Simulation summary

formula & symmetry & system & method & remark & result & experiment \\
\hline
triclinic C₂₁H₁₆N₂ & #2 & - & r²SCAN+rVV10 & - & atomic volume 9.4 Å³ per atom & - \\
monoclinic AlZr₂Ge & #11 & - & r²SCAN & - & imaginary dielectric function ε_2 (interband only) at 0.5 eV 26; imaginary dielectric function ε_2 (interband only) at 0.75 eV 24; imaginary dielectric function ε_2 (interband only) at 1 eV 21; imaginary dielectric function ε_2 (interband only) at 1.25 eV 21; imaginary dielectric function ε_2 (interband only) at 1.5 eV 20; imaginary dielectric function ε_2 (interband only) at 2 eV 18 & - \\
tetragonal TaCu₂AgSe₄(001) & #111 & terminated by half a layer of Ag, with 2 Se beneath, from the bulk band edges & HSE06 & - & CBM depth below vacuum 2.36 eV & - \\
Na2ZrN2 & P-3m1 & - & vdW-DF3-opt2 & - & magnetic moment 0.00 μ_B/atom & - \\
tetragonal VZnMg₃₀O₃₂ & #123 & - & r²SCAN+U & - & EFG V_zz (Zn) 0.21 ×10²¹ V/m²; quadrupole asymmetry parameter for zinc 0.00; magnitude of C_Q(Zn) 0.629 MHz; highest-frequency Zn NQR line 0.189 MHz; EFG V_zz (V) 0.063 ×10²¹ V/m²; quadrupole asymmetry parameter for vanadium 0.00 & - \\
rhombohedral FeCoLa₂O₆ & #148 & - & r²SCAN+U shifted to the HSE06 gap & - & photon energy at which the direct absorption coefficient reaches 1 μm⁻¹ 3.52 eV; computed offset of the absorption onset above the band gap 0.49 eV; photon energy at which the direct absorption coefficient reaches 10 μm⁻¹ 3.81 eV; absorption coefficient at 589 nm from direct transitions 0.00 per μm; theoretical maximum power conversion efficiency of a 0.5 μm thick solar cell from direct absorption 1.0 % & - \\
SiC & - & S migration by the vacancy mechanism, 4H, on Si's site, paired with a vacancy of Si, charge +1, unpaired electrons: 1 & r²SCAN & this method missed its lab check & ΔE_m for migration in the (0 0 1) plane 5.70 eV & - \\
orthorhombic Ba₂Si₂Te₅ & #33 & - & r²SCAN+rVV10 & - & ΔE_hull 0.0 meV/atom; atomisation energy per atom 4.00 eV atom⁻¹; ρ 5.31 g/cm3; formation enthalpy with spin-orbit coupling -1.040 eV atom⁻¹ & - \\
rhombohedral InZnAsTe & #160 & - & r²SCAN+rVV10 & - & conduction-band effective mass parallel to the ab plane 0.058 mₑ; electron effective mass along the c axis 0.075 mₑ & - \\
Rb4SnO4 & P-1 & electrons & HSE06+SOC & - & absolute Seebeck coefficient S(T = 300 K) at doping level N = 1e+18 cm⁻³ -380 uV/K; absolute Seebeck coefficient S(T = 300 K) at doping level N = 1e+19 cm⁻³ -192 uV/K; absolute Seebeck coefficient S(T = 300 K) at doping level N = 1e+20 cm⁻³ -58 uV/K & - \\
tetragonal BaHI & #129 & - & PBEsol ΔSCF, scaled to measurement & - & estimated lowest 4f→5d absorption energy of Ce³⁺ 3.17 eV & - \\
tetragonal Be₅Sb₂SiTe₄ & #115 & temperature: 300 & Boltzmann equation in r²SCAN+rVV10 & - & average lattice thermal conductivity at room temperature (r2SCAN+rVV10) 55.0 W/m-K; lowest principal lattice thermal conductivity at room temperature from the phonon Boltzmann equation with r2SCAN force constants 36.23 W/m-K; κ_ph anisotropy ratio (max/min, 300 K, r2SCAN-BTE) 1.78; mean fractional phonon linewidth at room temperature from r²SCAN Boltzmann transport calculations 0.23 %; ratio of coherence conductivity κ_c to total lattice thermal conductivity κ_L at room temperature (BTE with the r2SCAN functional) 0.16 % & - \\
Ga4AlSb5 & I-4m2 & (100) surface, 6.5 Å film & HISS & - & CBM depth below vacuum 4.51 eV & - \\
Y2PtAs2 & R-3m & - & r²SCAN & - & atomic volume 22.2 Å³ per atom & - \\
cubic InRhCoNb & #216 & - & r²SCAN & - & E_f -0.34 eV atom⁻¹ & - \\
orthorhombic Pd₄Eu₃P₄ & #47 & - & r²SCAN & - & Eu 5d PDOS at E_F (states/eV/Eu atom) 0.26; Eu 4f PDOS at E_F (states/eV/Eu atom) 1.70; Pd 4d PDOS at E_F (states/eV/Pd atom) 0.21; P 3p PDOS at E_F (states/eV/P atom) 0.29 & - \\
C8H8Br2Pt & P21/c & - & r²SCAN+rVV10 & - & VBM-referenced center of mass of the occupied Br 4p partial DOS -1.40 eV & - \\
orthorhombic CdRbCl₃ & #62 & Ba replacing Rb (BaRb) & r²SCAN+rVV10 with HSE06 band edges & further charges may be stable & number of unpaired electrons (q = +1) 0.00; number of unpaired electrons (q = 0) 1 & - \\
monoclinic Pd₂Ca₆N & #14 & - & r²SCAN & - & single-crystal elastic constant C44 25.4 GPa; single-crystal elastic constant C55 17.6 GPa; single-crystal elastic constant C66 19.7 GPa; single-crystal elastic constant C15 -1.8 GPa; single-crystal elastic constant C25 -1.1 GPa; single-crystal elastic constant C35 0.3 GPa & - \\
otavite (CdCO₃) & #167 & at 600 kelvin & r²SCAN & - & ω at 50% κ_ph accumulation 63 1/cm; ω at 90% κ_ph accumulation 176 1/cm & - \\
cubic perovskite SrFeO3 & Pm-3m & +2% biaxial strain in the (111) plane, other dimensions held & PBEsol & - & magnetic moment 0.69 μ_B/atom & unstrained SrFeO3 (Pm-3m): saturation moment per atom 0.7 μB (in a saturating field, 4 K, pulsed-field magnetization along [111]) \\
hexagonal ZnSrSi & #194 & in the unit cell of BaZnSi & optB86b-vdW & - & D(E) averaged from about 0.2 eV below to about 0.2 eV above E_F 0.303 states/eV per atom & - \\
rhombohedral MnNiCs₂Br₆ & #166 & - & r²SCAN+U+rVV10 & - & first-neighbor distance r(Ni–Br) 2.58 angstrom; first-neighbor distance r(Mn–Br) 2.67 angstrom; first-neighbor distance r(Cs–Br) 3.75 angstrom & - \\
ordered GaTe₀.₅S₀.₅ & - & Sn replacing Ga (SnGa) (next to 1 Ga and 3 Te) in a sheet, 1 out of 18 & LDA & - & computed widest gap in the density of states around E_F 0.591 eV; computed occupied-unoccupied gap 0.000 eV & - \\
monoclinic Cd₂HgSe₃ & #9 & In replacing Cd (InCd), 4a site (0.5, 0.08, 0.5), most favorable growth conditions for the defect & r²SCAN+rVV10 with HSE06 band edges & - & ΔE_f(q = +1) with the Fermi energy at the VBM -0.94 eV; ΔE_f(q = 0) with the Fermi energy at the VBM -0.02 eV & - \\
orthorhombic AuYTe₂ & #38 & conduction electrons & HSE06+SOC & - & absolute Seebeck coefficient S(T = 900 K) at doping level N = 1e+18 cm⁻³ -3 uV/K; absolute Seebeck coefficient S(T = 900 K) at doping level N = 1e+19 cm⁻³ -3 uV/K; absolute Seebeck coefficient S(T = 900 K) at doping level N = 1e+20 cm⁻³ -3 uV/K; absolute Seebeck coefficient S(T = 900 K) at doping level N = 1e+21 cm⁻³ -1 uV/K & - \\
monoclinic Zn₂HgTe₃ & #9 & Li replacing Hg (LiHg), at the chemical potential limit most favorable to the defect & r²SCAN+rVV10 with HSE06 band edges & - & ΔE_f(q = 0) with the Fermi energy at the VBM 0.73 eV; ΔE_f(q = -1) with the Fermi energy at the VBM 0.76 eV & - \\
melt-quenched amorphous aluminum-magnesium-oxygen (28.6 at.% Al, 14.3 at.% Mg and 57.1 at.% O) & - & C replacing O (CO) & HSE06 & this method failed its lab check; a learned potential made the glass & σ of ε(0/-2) − E_VBM over sites 0.37 eV & - \\
monoclinic TaMg₂N₃ & #15 & - & r²SCAN & - & effective mass m_n* for electrons 29° away from the c axis 0.36 mₑ; electron effective mass at 29° from the normal to the bc plane 0.99 mₑ; effective mass of electrons along the crystallographic b axis 1.1 mₑ & - \\
tetragonal Al₅Sc₄Y & #123 & - & r²SCAN & - & ⟨V_Bader⟩(Y) 17.4 Å³; ⟨V_Bader⟩(Sc) 12.7 Å³; ⟨V_Bader⟩(Al) 26.3 Å³ & - \\
tetragonal VYO₄ & #141 & - & r²SCAN & - & r2SCAN-BTE phonon thermal conductivity at 600 K, maximised over all directions 5.49 W/m-K & - \\
Zr4AgZn5 & P4/mmm & - & r²SCAN & - & EFG V_zz (Ag) -5.48 ×10²¹ V/m²; quadrupole asymmetry parameter for silver 0.00 & - \\